First-principles data

Calculations on RhIrP (space group P42/mmc) with DFT (r2SCAN) yield a ΔH_f of -0.66 eV per atom.

Calculations on Ni2Pd3Au2O8 (space group P-1) with DFT (r2SCAN) yield a ΔH_f of -0.59 eV per atom.

Calculations on NaYF4 (space group P4/mmm) with DFT (r2SCAN) yield a ΔH_f of -3.99 eV per atom. When NaYF4 (alloy, P-6) is measured, the formation enthalpy is -2311 kJ/mol (298 K, oxide melt solution calorimetry).

With DFT (PBE), we obtain for Rb2CuFeO4 (space group I-4) a ΔH_f of -1.21 eV per atom.

Calculations on LaUO4 (space group R-3m) with DFT (r2SCAN) yield a ΔH_f of -3.75 eV per atom.

With DFT (r2SCAN), we obtain for K2CaMgF6 (space group Fm-3m) a ΔH_f of -3.66 eV per atom.

With r2SCAN+rVV10, we obtain for K2(BH4)Cl (space group P-4m2) a ΔH_f of -0.91 eV per atom.

Calculations on Li2MgCd (space group F-43m) with DFT (r2SCAN) yield a ΔH_f of -0.18 eV per atom.

With DFT (PBE), we obtain for KAu (space group Pm-3m) a ΔH_f of -0.28 eV per atom.

Calculations on W3Al8 (space group C2/m) with DFT (r2SCAN) yield a ΔH_f of -0.20 eV per atom.

Calculations on K4Li6Cd2S7 (space group I-4m2) with r2SCAN+rVV10 yield a ΔH_f of -1.29 eV per atom.

Calculations on Cs2PtAs2 (space group Cmme) with DFT (r2SCAN) yield a ΔH_f of -0.63 eV per atom.

With PET-OMat-S (machine-learned potential), we obtain for FeNiSeTe (space group P3m1) (superlattice with a 3 + 3 repeat) a ΔH_f of -0.07 eV per atom.

With r2SCANh, we obtain for VO (space group Pmmn) a ΔH_f of -2.53 eV per atom. When VO (face-centred cubic, Fm-3m) is measured, the formation enthalpy is -431.8 kJ/mol (298 K).

Calculations on Ti2MoZnC2 (space group P-3m1) with DFT (r2SCAN) yield a ΔH_f of -0.58 eV per atom.

Calculations on NaGdS2 (space group R-3m) with hybrid DFT (HSE06) yield a ΔH_f of -2.01 eV per atom.

Calculations on NaAg4F5 (space group I4/m) with DFT (r2SCAN) yield a ΔH_f of -1.51 eV per atom.

With r2SCAN+D4, we obtain for YTeCl (space group P21/m) a ΔH_f of -2.04 eV per atom.

With DFT (r2SCAN), we obtain for Tl2Fe3O3(SO4)2 (space group P321) a ΔH_f of -1.46 eV per atom.

With r2SCAN+rVV10, we obtain for YNiBC (space group P4/nmm) a ΔH_f of -0.62 eV per atom.

With hybrid DFT (HSE06), we obtain for KAlO2 (space group I-42d) a ΔH_f of -2.65 eV per atom. Experimentally, KAlO2 (Pbca) has a formation enthalpy of -1141 kJ/mol (298 K).

Calculations on Ag4SiO4 (space group I-4m2) with DFT (r2SCAN) yield a ΔH_f of -1.02 eV per atom.

With DFT (r2SCAN), we obtain for BaB2S4 (space group I422) a ΔH_f of -1.12 eV per atom.

With PET-OMAD-S (machine-learned potential), we obtain for AuZn2 (space group Fm-3m) a ΔH_f of -0.10 eV per atom.